- CaPuBr6 in R-3: r²SCAN+rVV10 N_V (300 K) 5.9e+19 per cm³, splitting between the top valence band and the next same-spin band 0.09 eV, energy distance to the opposite-spin VBM 0.40 eV
- T′-Nd2CuO4: rev-vdW-DF2 volume per atom 13.7 A^3/atom [observed: volume 13.45 Å³/atom (20 K, diffraction)]
- CrSnAsO6 in #102, 300 K: r²SCAN+U lattice thermal conductivity along the a axis 26 W/(m K), b-axis lattice thermal conductivity 26 W/(m K), c-axis lattice thermal conductivity 30 W/(m K)
- F-43m BN(110) on Fm-3m Rh(110): r²SCAN+rVV10 (remark: this method missed its lab check) bulk-crystal DC dielectric constant of the film material in the thickness direction 6.94, surface-normal component of the film material's bulk electronic dielectric tensor 4.47
- Tb2B2C3 in #65: DFT-r2SCAN (remark: elastically unstable) stiffness coefficient c44 1.3 GPa, stiffness coefficient c55 151 GPa, stiffness coefficient c66 -17.5 GPa
- Dy3Co6Sn5 in Immm: DFT-r2SCAN maximum atomic-sphere spin moment excluding 4f moments 1.89 μB, energy of the lowest competing magnetic order relative to the lowest altermagnetic order -101 meV per magnetic atom
- CaNiC2 in #38: DFT-r2SCAN optical absorption per unit volume of a small spherical particle in water between 400 and 700 nm 16 μm²/μm³, optical absorption per unit volume of a small spherical particle in water between 700 and 1350 nm 2.3 μm²/μm³
- CuGeAsSe in #160, (10-11) surface, terminated by Cu over As and, on the other side, terminated by Se over Ge: DFT-r2SCAN mean surface excess energy per unit area 0.76 J/m2, average isotropic surface stress (positive = tensile) 0.5 N/m
- diamond cubic Si in #227, iron–boron defect pair (Fe(i)–B(Si)): DFT-HSE06 association energy (positive = bound) for Fermi level at the valence band maximum 0.73 eV, association energy (positive = bound) for Fermi level in the middle of the gap 0.66 eV, association energy (positive = bound) for Fermi level at the conduction band minimum 0.25 eV, association energy (positive = bound) for neutral pair from neutral constituents 1.39 eV
- antiperovskite Sr3SnO, vacant strontium site (Va(Sr)): DFT-HSE06 charge-state transition level (1-/0) referenced to the VBM 0.00 eV, charge-state transition level (1-/0) under the CBM 0.16 eV, charge-state transition level (2-/1-) referenced to the VBM 0.00 eV, charge-state transition level (2-/1-) under the CBM 0.16 eV
- La8PdTa6MoO32 in #1: r²SCANh total magnetic moment per atom 0.00 μB per atom
- LuFe2CrO6 in P1, transition: Curie: r²SCAN linear response mean-field T_C from linear-response exchange parameters 1075 K, Weiss constant θ from linear-response J_ij -887 K
- AgPd2(PO4)2 in #70, 300 K: DFT-r2SCAN v_median of heat carriers along the axis of smallest κ 2.2 km/s, median lifetime of heat-carrying phonons along the direction of lowest thermal conductivity 19 ps
- Ta4Nb5In in #123: DFT-r2SCAN mean Bader charge on tantalum atoms -0.08 e, mean Bader charge on niobium atoms 0.19 e, mean Bader charge on indium atoms -0.61 e
- LiV2O5 in Pmn21, (010) surface: r²SCAN+U γ_surf 0.40 J/m2
- B2PSb in R3m: PET-OMAD-S (machine-learned potential) κ_l,avg (300 K) 124.9 W/(m K), phonon thermal conductivity perpendicular to the c-axis at room temperature 136.6 W/(m K), c-axis lattice thermal conductivity at room temperature 101.4 W/(m K), lattice thermal conductivity (κ_xx + κ_yy + κ_zz)/3 at room temperature with one isotope per element 145.2 W/(m K)
- InGa2Sb3 in #9, magnesium at the indium position (Mg(In)), growth conditions giving the lowest defect formation energy: r²SCAN+rVV10 with HSE06 band edges formation energy at the VBM for charge state 0 0.59 eV, formation energy at the VBM for charge state -1 0.61 eV
- YMg2Ag2Sn2 in #166: DFT-r2SCAN real part of the dielectric constant at a wavelength of 633 nm 8.7, imaginary relative permittivity (2nk) at 633 nm 23
- Sr4RhTaO8 in #65: r²SCAN shifted to the HSE06 gap n_∞ 2.04, high-frequency dielectric constant ε_∞ 4.17, RI at 589 nm 2.09, birefringence in the long-wavelength limit 0.007, birefringence (λ = 589 nm) 0.011, V_d 30
- HgPbSTe in #160: DFT-r2SCAN calculated lowest direct bandgap 0.457 eV
- Sc3AsS2 in #12, spin-orbit: if heavy: r²SCAN with the coupling to phonons Sommerfeld constant from r2SCAN with any spin-orbit coupling correction included 9.11 mJ/(mol K²)
- HfTaFe2 in #225: DFT-r2SCAN density of states at the Fermi level with spin-orbit coupling 0.60 per eV per atom, E_coh (SOC) 5.78 eV/atom
- La3InGa3 in #12: DFT-r2SCAN intraband plasma frequency 1.63 eV, v_F,rms 2.19 ×10⁵ m/s, ρ_0 × λ 47.0 ×10⁻¹⁶ Ω m², ħω_p,min 1.33 eV, largest intraband plasma frequency 1.82 eV, resistivity scaling figure of merit ρλ for the best axis 38.5 ×10⁻¹⁶ Ω m²
- MnFeO2(OH) in #61: r²SCAN+U+rVV10 total magnetic moment per atom 0.00 μB per atom
- La2CuO4 in #64, -1% isotropic strain within the (001) plane: PET-OMAD-S (machine-learned potential) (remark: doubtful: it relaxed to a cell whose proportions differ from the given one's by over 8%) ΔE vs. the undeformed cell 2.455 meV per atom, mean in-plane stress σ_∥ (positive = tensile) -2.762 GPa
- Ca5Ge3O in #140: DFT-r2SCAN zz component of the O electric-field-gradient tensor in its principal axis system -0.05 ×10²¹ V/m², asymmetry parameter of the electric field gradient at O 0.00, magnitude of e²qQ/h at the O site 0.031 MHz, highest NQR transition frequency for O 0.009 MHz
- CaCoNi2Ga4 in #166: MACE-MPA-0 (machine-learned potential) bulk elastic modulus 81 GPa
- KTlSe in #156: r²SCAN+rVV10 calculated bandgap 1.72 eV
- CsPbErCl6 in P312: r²SCAN+rVV10 Er–Cl nearest-neighbor distance 2.61 Å, Pb–Cl nearest-neighbor distance 2.88 Å, Cs–Cl nearest-neighbor distance 3.43 Å
- Bi2Se2S in Immm, holes: r²SCAN+SOC (remark: The undoped crystal's own electrons and holes change the coefficient by 10 μV/K or more up to 10¹⁹ per cm³ at 300 K, up to 10²⁰ at 600 K and up to 10²⁰ at 900 K, and the second set's often at heavier doping and lower temperature too. Those values, of which some even have their sign reversed, hang on the gap, and on giving electrons and holes the same relaxation time. r2SCAN usually makes a gap too narrow. HSE06 gives these bands a gap of 0.10 eV) thermopower S with 1e+18 carriers/cm³ at 900 K -69 μV K⁻¹, thermopower S with 1e+19 carriers/cm³ at 900 K -46 μV K⁻¹, thermopower S with 1e+20 carriers/cm³ at 900 K 132 μV K⁻¹, thermopower S with 1e+21 carriers/cm³ at 900 K 126 μV K⁻¹
- C6H6CdN4O4 in #2: r²SCAN+rVV10 (remark: without LO-TO splitting) top zone-centre optical mode 3668 1/cm
- KEu2F8 in #12: DFT-r2SCAN volume per atom 14.5 A^3/atom